Calculated properties

- tetragonal CeTh₂O₆ [I4/mmm]: HSE calculated smallest direct gap 3.48 eV
- monoclinic Na₂AgSbS₃ [P2₁/m]: r²SCAN calculated smallest direct gap 2.31 eV
- monoclinic KNbCl₆ (potassium hexachloroniobate(V)) [Cc]: HSE calculated smallest direct gap 3.35 eV
- K2Be2O3 [P21/c]: HSE calculated smallest direct gap 5.29 eV
- rhombohedral SnGeO₃ [R-3]: HSE calculated smallest direct gap 3.90 eV
- rhombohedral Tl₂NiMnO₆ [R3]: r2SCAN+U calculated smallest direct gap 1.37 eV
- rhombohedral K₂Pb₂O₃ [R32]: HSE calculated smallest direct gap 2.60 eV
- orthorhombic LiNO₃·H₂O [Imm2]: HSE calculated smallest direct gap 5.13 eV
- trigonal WSeS (tungsten sulfoselenide) [P-3m1]: HSE calculated smallest direct gap 2.11 eV; vs experimental value: WSeS (alloy, P63/mmc): optical gap 1.77 eV (1 layer, micro-photoluminescence peak)
- LaAgSe2 [P-421m]: HSE calculated smallest direct gap 1.90 eV
- tetragonal TiMoO₂(PO₄)₂ [P4/n]: r2SCAN+rVV10 calculated smallest direct gap 1.09 eV
- hexagonal RbAs₄O₆Br [P6/mmm]: HSE calculated smallest direct gap 4.47 eV